First-principles data

## ScCu<sub>6</sub>Zn<sub>6</sub> (No. 71)
r2SCAN results
R(450 nm): 54 %
R(550 nm): 68 %
R(633 nm): 75 %
R(650 nm): 76 %

## Mg3BN3 (P63/mmc)
r2SCAN results
2p orbital population per B atom (occupied states): 1.5
occupied B 2p band center relative to the valence band maximum: -4.67 eV
2p orbital population per N atom (occupied states): 4.8
occupied N 2p band center relative to the valence band maximum: -2.92 eV

## antiperovskite Co<sub>3</sub>CuN(110) slab, terminated by CoCuN over 2 Co and, on the other side, terminated by 2 Co over CoCuN
r2SCAN results
average surface energy of the two slab faces: 2.13 J m⁻²
mean tensile surface stress averaged over in-plane directions: 1.8 N/m

## C_Si at the SiO<sub>2</sub>/Si(001) interface, interface model with a dimer, 1.69 × 10¹⁴ atoms per square centimeter
r2SCAN results
remark: an idealized interface; this method failed its lab check
interface segregation energy E<sub>seg</sub> with respect to bulk Si: -0.87 eV
ΔV<sub>dopant</sub> (electron energy, SiO<sub>2</sub> − Si): 0.00 eV

## Cd2PbS2Se (P1)
r2SCAN results
harmonic average of the effective mass of holes over crystal directions: 0.441 m_0

## Sc<sub>6</sub>Ru<sub>5</sub>Rh (No. 71)
r2SCAN results
3d-projected local density of states at the Fermi level per eV per scandium atom: 0.40
4d-projected local density of states at the Fermi level per eV per ruthenium atom: 0.52
4d-projected local density of states at the Fermi level per eV per rhodium atom: 0.26

## Sr<sub>2</sub>CuGa (No. 11)
r2SCAN results
imaginary part of the dielectric constant due to interband transitions at 3 eV: 8.5
imaginary part of the dielectric constant due to interband transitions at 5 eV: 3.8

## cubic Nb<sub>3</sub>Au(111)/tetragonal SrS<sub>2</sub>(100)
r2SCAN+rVV10 with HSE06 band edges results
remark: this method failed a lab check: a barrier's change between two metals on one substrate
barrier height Φ<sub>Bn</sub>: 0.919 eV
barrier height Φ<sub>Bp</sub>: 1.46 eV

## V<sub>2</sub>Fe<sub>5</sub> (No. 139)
r2SCAN results
rigidity modulus: 82.3 GPa
E: 210 GPa
Poisson's ratio: 0.28
ρ: 7.47 g/cc
bulk modulus (K): 155 GPa
A^U: 0.13

## Sc3IrIn2Al3 (P-62m)
r2SCAN results
3d-projected local density of states at the Fermi level per eV per scandium atom: 0.42
5d-projected local density of states at the Fermi level per eV per iridium atom: 0.16
5s-projected local density of states at the Fermi level per eV per indium atom: 0.008
5p-projected local density of states at the Fermi level per eV per indium atom: 0.23
3p-projected local density of states at the Fermi level per eV per aluminum atom: 0.18

## Ag<sub>2</sub>AlSbTe<sub>4</sub> (No. 82)
r2SCAN and r2SCAN+rVV10 results
remark: signs depend on the cell's orientation
electro-optical coefficient r63: 2.74 pm/V
electro-optical coefficient r13: -1.40 pm/V
electro-optical coefficient r51: -1.12 pm/V
electro-optical coefficient r41: 0.41 pm/V

## Ca<sub>2</sub>Co<sub>4</sub>Ga<sub>5</sub>Ge (No. 8), dopants on nearby sites
HSE06 results
remark: doubtful: it includes the strain energy of another functional's geometry
energy change ΔE on forming the pair from isolated defects: -0.052 eV

## TiVRu2 (Fm-3m)
r2SCAN results
imaginary part of the dielectric constant due to interband transitions at 0.5 eV: 69
imaginary part of the dielectric constant due to interband transitions at 0.75 eV: 58
imaginary part of the dielectric constant due to interband transitions at 1 eV: 32
imaginary part of the dielectric constant due to interband transitions at 1.25 eV: 25
imaginary part of the dielectric constant due to interband transitions at 1.5 eV: 27
imaginary part of the dielectric constant due to interband transitions at 2 eV: 44

## yttrium gallium garnet (Y<sub>3</sub>Ga<sub>5</sub>O<sub>12</sub>)
HSE06 results
calculated energy band gap: 5.35 eV
experiment: optical gap 5.93 eV (8 K, host exciton peak)

## ZrCr5P3 (P21/m)
r2SCAN results
rigidity modulus: 102 GPa
E: 245 GPa
Poisson's ratio: 0.20
ρ: 6.16 g/cc
bulk modulus (K): 136 GPa
A^U: 0.21

## La4Zr3O12 (P1), interstitial Zr
r2SCAN with HSE06 band edges results
(+/0) thermodynamic transition level above the valence band edge: 4.48 eV
donor ionization energy (+/0): 0.99 eV
acceptor ionization energy (0/-): 4.62 eV
(0/-) thermodynamic transition level below the conduction band edge: 0.85 eV
(-/2-) thermodynamic transition level above the valence band edge: 4.80 eV
(-/2-) thermodynamic transition level below the conduction band edge: 0.67 eV

## Ni<sub>7</sub>Au<sub>2</sub> (No. 162)
r2SCAN results
saturation magnetization: 0.54 T
DOS spin polarization at E<sub>F</sub>: -76 %

## HfMoO<sub>4</sub> (No. 65)
r2SCAN+rVV10 results
ρ: 7.84 g/cc
energy relative to the most stable decomposition products: 137 meV per atom
cohesive energy: 6.89 eV/atom

## Pt<sub>8</sub>Au (No. 139), neutral vacancy on the platinum sublattice (next to 1 Au and 11 Pt), Pt-rich environment, 27 atoms per supercell
PBEsol results
E<sub>form</sub>: 1.04 eV

## Hf<sub>3</sub>Cu<sub>4</sub>Si<sub>2</sub> (No. 189)
r2SCAN results
resistivity at 300 K with current parallel to a: 55 μΩ·cm
c-axis resistivity at 300 K: 48 μΩ·cm

## CaLu2O4 (Pnma), O vacancy, site 4c at 0.49 0.25 0.29
r2SCAN with HSE06 band edges results
remark: further charges may be stable
zero-phonon line for hole capture in charge state +1: 3.03 eV
reorganisation energy λ for hole capture by a centre of charge +1: 1.11 eV
mean phonon energy E<sub>ph</sub> for capture of a hole by the +1 charge state: 46 meV
Huang–Rhys factor (lower bound) for hole capture in the +1 charge state: 24.2
classical hole capture barrier (q = +1): 0.83 eV
luminescence band maximum for radiative capture of a hole by the defect with charge +1: 1.92 eV

## Ca<sub>4</sub>Mg[B<sub>4</sub>O<sub>6</sub>(OH)<sub>6</sub>](CO<sub>3</sub>)<sub>2</sub> (No. 12)
r2SCAN+rVV10 results
ρ: 2.82 g/cc
experiment: density 2.79 g/cm³ (borcarite, calculated from cell, X-ray)

## Gd2O3 (R-3c)
r2SCAN and HSE06 results
electronic dielectric constant: 3.88
lattice contribution to the static dielectric constant: 12.9
optical refractive index: 1.97
double refraction: 0.053
normal-incidence reflectivity from ε<sub>∞</sub>: 0.107
electronic polarisability: 8.94 Å³ per formula unit
experiment: Gd2O3 (C, Ia-3): refractive index 1.977 (at 589 nm); Gd2O3 (Ia-3): electronic permittivity 4.41 (square of refractive index)

## tin(II) monofluorophosphate (No. 14), holes in the valence band
HSE06 with spin–orbit coupling results
maximum S²σ/τ at 300 K for abs(S) ≥ 100 μV/K: 8.4 ×10¹⁰ W/(m K² s)

## Na<sub>3</sub>LiCuTeO<sub>6</sub> (No. 5)
r2SCAN results
mean atomic volume: 10.9 Å3/atom

## Sc4GaBiN (Cmcm)
r2SCAN results
electronic density of states at the Fermi level N(E<sub>F</sub>): 0.55 per eV per atom

## Pd<sub>3</sub>RhTe<sub>2</sub> (No. 72)
r2SCAN results
principal component of the electric field gradient at the rhodium site: -4.27 ×10²¹ V/m²
η<sub>Q</sub>(Rh): 0.38
principal component of the electric field gradient at the tellurium site: -9.12 ×10²¹ V/m²
η<sub>Q</sub>(Te): 0.37

## Si<sub>2</sub>GeN<sub>4</sub>(010) slab (No. 11), 4.4-Å-thick slab
r2SCAN results
⟨d<sub>NN</sub>⟩: 1.691 Å
geometric slab thickness excluding atomic radii: 3.635 Å
separation of the closest pair of atoms: 1.605 Å

## La<sub>2</sub>Pd<sub>3</sub>PtIn<sub>2</sub> (No. 156)
r2SCAN results
d<sub>NN</sub>(Pd–In): 2.77 Å
d<sub>NN</sub>(Pt–In): 2.78 Å
d<sub>NN</sub>(La–Pd): 3.05 Å

## NaCuSe (No. 129)
r2SCAN results
formation energy from the elements: -0.72 eV/atom

## BaH2SiP4O14 (P-1)
r2SCAN results
single-crystal elastic constant C45: 0.9 GPa
single-crystal elastic constant C46: -3.8 GPa
single-crystal elastic constant C56: 1.7 GPa

## BN (F-43m), interstitial Cu
r2SCAN with HSE06 band edges results
zero-phonon line for hole capture in charge state 0: 4.57 eV
reorganisation energy λ for hole capture by a centre of charge 0: 1.22 eV
mean phonon energy E<sub>ph</sub> for capture of a hole by the 0 charge state: 94 meV
classical hole capture barrier (q = 0): 2.31 eV
luminescence band maximum for radiative capture of a hole by the defect with charge 0: 3.35 eV
emission FWHM at 300 K for hole capture in charge state 0: 0.82 eV